Calculated properties

According to PET-MAD-S 1.6 (machine-learned potential), L12 TaCo3 has a frequency of the lowest Γ-point optical mode (negative values denote imaginary frequencies) of 176.9 cm⁻¹.
Experiment gives TaB (Cmcm) a band gap of 0 eV (a metal, no gap). According to DFT-r2SCAN, cubic TaB (tantalum monoboride) (Fm-3m) has a calculated bandgap of 0.00 eV.
At the r2SCAN+rVV10 level, rhombohedral Cs3Ac3ThSe8 (R-3m) shows a root-mean-square displacement of Cs along one axis at 298 K of 0.156 Å, a root-mean-square displacement of Ac along one axis at 298 K of 0.107 Å, a root-mean-square displacement of Th along one axis at 298 K of 0.099 Å and a root-mean-square displacement of Se along one axis at 298 K of 0.114 Å.
According to WC, monoclinic MnPdSb4 (P2/m) (spins parallel) has a total magnetic moment per atom of 0.20 Bohr magnetons per atom.
At the r2SCAN+rVV10 level, the TiAl3(112)/La2Hf2O7(110) interface shows a shortest interfacial contact distance of 1.81 Å and a dipole potential step across the interface of 1.41 eV.
At the DFT-r2SCAN level, tetragonal Ag5CuF8 (I-4) shows a vibrational free energy F_vib at T = 50 K of 32 meV/atom, a vibrational free energy F_vib at T = 100 K of 27 meV/atom, a vibrational free energy F_vib at T = 298 K of -28 meV/atom, a vibrational free energy F_vib at T = 600 K of -170 meV/atom and a vibrational free energy F_vib at T = 1000 K of -418 meV/atom.
According to DFT-r2SCAN, monoclinic LiCaGaN2 (P2_1/c) has a volume per atom of 11.7 Å³/atom.
According to r2SCAN+rVV10 shifted to the HSE06 gap, CsCmS4 (P4/nbm) has a long-wavelength index of refraction of 2.37, a high-frequency dielectric constant of 5.62, an index of refraction n for 589 nm light of 2.52, a Δn (long-wavelength limit) of 0.294, a birefringence at 589 nm of 0.363 and a lowest photon energy with direct absorption coefficient α_dir ≥ 1 μm⁻¹ of 2.82 eV.
In the lab, ZrCoSb (F-43m) shows a longitudinal speed of sound of 5.488 km/s (half-Heusler, ceramic), a transverse speed of sound of 3.12 km/s (give or take 0.22, at room temperature, by ultrasonic pulse-echo, on a polycrystal), a mean speed of sound of 3.474 km/s (polycrystal, 96% dense, ultrasonic pulse-echo) and a Debye temperature of 392 K (polycrystal, from elastic constants, from speeds of sound). At the DFT-r2SCAN level, half-Heusler ZrCoSb (F-43m) shows a B/G ratio of 1.70, a compressional wave velocity of 5.68 km/s, a transverse sound velocity of 3.26 km/s, a mean sound velocity v_m of 3.62 km/s, a Debye temperature of 407 K and a theoretical minimum κ_L of 0.97 W/mK.
According to DFT-r2SCAN, rhombohedral V2MoRh9 (R3m) (remark: metallic, and in good metals electrons carry most of the heat) has a B/G ratio of 1.91, a compressional wave velocity of 6.50 km/s, a transverse sound velocity of 3.61 km/s, a mean sound velocity v_m of 4.02 km/s, a Debye temperature of 501 K and a theoretical minimum κ_L of 1.3 W/mK.
According to DFT-r2SCAN, rhombohedral Co4GaGe3 (R3) has an average Bader volume per Co atom of 11.4 Å3, an average Bader volume per Ga atom of 11.8 Å3 and an average Bader volume per Ge atom of 13.5 Å3.
According to DFT-HSE06, trigonal CeUVO6 (P-31c) has a highest V on-site moment magnitude within atom-centered spheres of 1.50 μ_B and a highest Ce on-site moment magnitude within atom-centered spheres of 0.96 μ_B.
According to phonons alone in r2SCAN, at 300 K, orthorhombic Ti3AlO (Cmcm) has an electronic mean free path ℓ at T = 300 K from r²SCAN, with any spin–orbit coupling correction included of 3.8 nm and a resistivity due to electron-phonon scattering at 300 K of 48.96 μΩ-cm.
According to r2SCAN+rVV10, the MgPSe3(0001)/tetragonal GeO2(110) interface has a work of separation of 0.29 J m⁻², a shortest interfacial contact distance of 3.06 Å and a dipole potential step across the interface of -0.05 eV.
At the MACE-MPA-0 (machine-learned potential) level, monoclinic In2ZnZrN4 (Pm) shows a formation energy from the elements of -0.34 eV atom⁻¹.
At the DFT-r2SCAN level, monoclinic Cr2NiPd8 (C2/m) shows a largest sphere-integrated spin magnetic moment of 3.20 μ_B.
According to DFT-r2SCAN, monoclinic Au3InGaSb (P2_1/m) has an interband contribution to ε_2 at 3 eV of 9.4 and an interband contribution to ε_2 at 5 eV of 4.5.
At the r2SCAN+rVV10 level, Nb4NiP (P4/mcc) shows a formation energy from the elements of -0.51 eV atom⁻¹.
At the r2SCAN+rVV10 shifted to the HSE06 gap level, monoclinic SbSe2 (C2/m) shows a calculated excess of the optical onset over the energy gap of 0.14 eV, a lowest photon energy with direct absorption coefficient α_dir ≥ 10 μm⁻¹ of 2.06 eV, an α at 589 nm (direct transitions only) of 11 per μm and a theoretical maximum power conversion efficiency of a 0.5 μm thick solar cell from direct absorption of 28.8 %.
At the vdW-DF-cx level, a sheet of ScHfTe4 (P2/m) (2 layers) shows a WF of 5.54 eV.
According to DFT-HSE06, rhombohedral ScIn3S6 (R3) has a calculated lowest direct bandgap of 2.51 eV.
According to r2SCAN+rVV10, Cs2CaMgSb2 (P-4m2) has an electron effective mass for density of states calculations of 0.27 mₑ, an effective density of states at the conduction band edge at 300 K of 3.4e+18 per cm³, a CB1–CB2 separation of 0.52 eV, an effective mass of holes of 1.6 mₑ, a hole density-of-states effective mass of 3.4 mₑ and a VB effective density of states at 300 K of 1.6e+20 per cm³.
According to PET-MAD-S 1.6+D3(BJ) (machine-learned potential), trigonal ordered Cd0.75Hg0.25S0.25Te0.75 (P3m1) has a bulk modulus of 44 GPa.
At the r2SCAN+U level, orthorhombic Ba2Ac2Mn4O11 (Cmmm) shows an average Bader volume per Ba atom of 21.7 Å3, an average Bader volume per Mn atom of 8.5 Å3, an average Bader volume per Ac atom of 19.5 Å3 and an average Bader volume per O atom of 12.5 Å3.